Measured properties

compound	cell volume V (experimental)
Li3B3H16N2 (P21, Z = 2, 298 K, diffraction)	417.8 Å³, or 8.70 Å³ per atom
C5H10O2N10 (P-1, Z = 2, 100 K, diffraction)	562.4 Å³, or 10.41 Å³ per atom
Nd(SiRh)2 (I4/mmm, Z = 2)	167.4 Å³, or 16.74 Å³ per atom
HCl (Cmc21, Z = 4, diffraction)	158.1 Å³, or 19.77 Å³ per atom
CsCrI3 (P63/mmc, 10 atoms per cell, diffraction structure refinement)	393.7 Å³, or 39.37 Å³ per atom
Sr3MgGeN4 (Pnna, Z = 4, diffraction)	589.5 Å³, or 16.37 Å³ per atom
BaNiO3 (hexagonal, P63/mmc, Z = 2)	132 Å³, or 13.20 Å³ per atom
In5S5Br (Pmn21, 22 atoms per cell, diffraction)	525.8 Å³, or 23.90 Å³ per atom
NbO2 (I41/a, Z = 32, diffraction)	1113 Å³, or 11.59 Å³ per atom
MoSe2 (2H, P63/mmc, 6 atoms per cell)	121 Å³, or 20.16 Å³ per atom
K3BiS3 (P213, 28 atoms per cell, 298 K, diffraction)	843.7 Å³, or 30.13 Å³ per atom
Be (β (bcc), Im-3m, 2 atoms per cell, phase stable above 1523 K)	16.61 Å³, or 8.31 Å³ per atom
LiVS2 (P-3m1, 4 atoms per cell, diffraction)	60.74 Å³, or 15.19 Å³ per atom